Reported measurements

Researchers measured W2N3 (P63/mmc, Z = 2) and found that its cell volume is 110.6 Å³. When MgPr (Pm-3m, 2 atoms per cell, experiment quoted from Pearson's Handbook) is measured, the cell volume is 59.87 Å³. When SmPt2Si2 (tetragonal CaBe2Ge2 type, P4/nmm, Z = 2, single crystal, 300 K, single-crystal X-ray diffraction) is measured, the cell volume is 173 Å³. When YC (NaCl type, Fm-3m, Z = 4) is measured, the cell volume is 133.4 Å³. When K2AgI3 (Pnma, Z = 4, diffraction) is measured, the cell volume is 924.4 Å³. Researchers measured NaScSe2O6 (Pnma, 40 atoms per cell, 298 K, diffraction) and found that its cell volume is 569.8 Å³. When Cd41Ir8 (R-3, hexagonal axes, 147 atoms per cell, 293 K, diffraction) is measured, the cell volume is 3081 Å³. Researchers measured Li2MnHfF8 (Li2CaUF8 type, I-4, 24 atoms per cell) and found that its cell volume is 262.4 Å³. Researchers measured Mg2SiO4 (Pnma, 28 atoms per cell, 295 K, diffraction) and found that its cell volume is 290.4 Å³. When UAl3 (L12, Pm-3m, 4 atoms per cell, X-ray diffraction) is measured, the cell volume is 78.29 Å³. Researchers measured H7C2SNO3 (P21/c, Z = 4, 296 K, diffraction) and found that its cell volume is 486.3 Å³. When Er2Be2GeO7 (P-421m, 24 atoms per cell, diffraction) is measured, the cell volume is 260.7 Å³.